crystal & space group & experimental value & theory & cell length a [angstrom] \\
\hline
B2 ScRu & Pm$\bar{3}$m, #221 & a = 3.203 Å (experimental lattice constant quoted from earlier work) & revPBE & 3.230 \\